Q: What does r²SCAN give for Zr₃Fe₂Si₄ (C2/m, monoclinic)?
A: The log moment slope with log volume is 2.68 and the hydrostatic bulk modulus is 146 GPa.

Q: What does r²SCAN give for Mg₅MnRh₆ (Cmmm, orthorhombic)?
A: The log moment slope with log volume is 0.68 and the hydrostatic bulk modulus is 134 GPa.

Q: What does r²SCAN give for Fe2ZnGa (P4/mmm)?
A: The log moment slope with log volume is 0.65 and the hydrostatic bulk modulus is 138 GPa.

Q: What does r²SCAN give for CrGa₂ (P4/mmm, tetragonal)?
A: The log moment slope with log volume is 1.57 and the hydrostatic bulk modulus is 72.4 GPa.

Task: estimate the r²SCAN result for Fe₃Pt₄Cu₂ (C2/m, monoclinic).
Answer: log moment slope with log volume 0.30 and hydrostatic bulk modulus 205 GPa

Experimentally, Cr2N (P-31m) has a bulk modulus of 275 GPa (powder, synchrotron X-ray diffraction in a diamond anvil cell).
Task: estimate the r²SCAN result for Cr2N (P-31m).
Answer: log moment slope with log volume 1.85 and hydrostatic bulk modulus 178 GPa

Q: What does r²SCAN give for WFe₄Ru (F-43m, cubic)?
A: The log moment slope with log volume is 1.42 and the hydrostatic bulk modulus is 203 GPa.

Q: What does r²SCAN give for Mn2Al (Cmcm)?
A: The log moment slope with log volume is 1.04 and the hydrostatic bulk modulus is 73.1 GPa.

Task: estimate the r²SCAN result for Ba₅Sr₄Ca₄ (Cm, monoclinic).
Answer: log moment slope with log volume -0.06 and hydrostatic bulk modulus 11.0 GPa

Task: estimate the r²SCAN+U result for Ba₂ZnFeO₆ (Fm-3m, cubic).
Answer: log moment slope with log volume 0.73 and hydrostatic bulk modulus 126 GPa

Q: What does r²SCAN give for BaCa₂LaCo (P4/mmm, tetragonal)?
A: The log moment slope with log volume is 1.60 and the hydrostatic bulk modulus is 21.9 GPa.

Task: estimate the r²SCAN result for Sr5InGe2 (I4/mcm).
Answer: log moment slope with log volume 0.07 and hydrostatic bulk modulus 29.3 GPa

Task: estimate the r²SCAN result for PrCo₂As₂ (I4/mmm, tetragonal) (remark: 4f moments left out).
Answer: log moment slope with log volume 0.91 and hydrostatic bulk modulus 101 GPa

Q: What does r²SCAN give for Nb₄VMo (P-3m1, trigonal)?
A: The log moment slope with log volume is 7.14 and the hydrostatic bulk modulus is 171 GPa.

Task: estimate the r²SCAN result for half-Heusler MnPdSb.
Answer: log moment slope with log volume 0.29 and hydrostatic bulk modulus 102 GPa

Q: What does r²SCAN give for Mn2Si (I4/mmm)?
A: The log moment slope with log volume is 1.59 and the hydrostatic bulk modulus is 113 GPa.

Q: What does r²SCAN give for Sc₈Co₂Ag (Imm2, orthorhombic)?
A: The log moment slope with log volume is 4.21 and the hydrostatic bulk modulus is 69.7 GPa.

Q: What does r²SCAN give for Fe₈Co₂Ga (C2/m, monoclinic)?
A: The log moment slope with log volume is 0.55 and the hydrostatic bulk modulus is 172 GPa.

Task: estimate the r²SCAN+rVV10 result for Y₆IrBi₂ (P-62m, hexagonal).
Answer: log moment slope with log volume 0.09 and hydrostatic bulk modulus 66.7 GPa

Task: estimate the r²SCAN result for GdMgPd (P-62m, hexagonal).
Answer: log moment slope with log volume 0.04 and hydrostatic bulk modulus 73.4 GPa

Task: estimate the r²SCAN result for Ti₂ZnGa (P4/mmm, tetragonal).
Answer: log moment slope with log volume 0.73

Q: What does r²SCAN give for TiV2Pt9 (P4/mmm)?
A: The log moment slope with log volume is 0.88 and the hydrostatic bulk modulus is 251 GPa.

Q: What does r²SCAN give for Cu3TiS4 (I-42m)?
A: The log moment slope with log volume is 1.25 and the hydrostatic bulk modulus is 85.4 GPa.